Experimental results

- Ba3HoRu2O9 (P63/mmc, Z = 2, diffraction): volume of the conventional unit cell (experimental) 435 Å³
- MnSb2O4 (schafarzikite type, P42/mbc, 28 atoms per cell): volume of the conventional unit cell (experimental) 456 Å³
- SrGeO3 (P-1, 60 atoms per cell, diffraction): volume of the conventional unit cell (experimental) 904 Å³
- Sm2Zr2O7 (cubic pyrochlore, Fd-3m, 88 atoms per cell, powder X-ray diffraction): volume of the conventional unit cell (experimental) 1190 Å³
- KOsF6 (R-3, hexagonal axes, 24 atoms per cell, diffraction): volume of the conventional unit cell (experimental) 363 Å³
- TmPt (Pnma, 8 atoms per cell, polycrystal, diffraction): volume of the conventional unit cell (experimental) 168 Å³
- Ca (α, fcc, Fm-3m, 4 atoms per cell, 298 K): volume of the conventional unit cell (experimental) 172 Å³
- HoFe4Ge2 (ZrFe4Si2 type, P42/mnm, Z = 2): volume of the conventional unit cell (experimental) 203 Å³
- Hg3Se2Cl2 (I213, 28 atoms per cell): volume of the conventional unit cell (experimental) 744 Å³
- C4H8O2N2S (P-1, Z = 2, 173 K, diffraction): volume of the conventional unit cell (experimental) 328 Å³
- CaV3O7 (Pnma, 44 atoms per cell, 125 K, diffraction): volume of the conventional unit cell (experimental) 571 Å³
- Co2VSn (L2_1 Heusler, Fm-3m, Z = 4): volume of the conventional unit cell (experimental) 212 Å³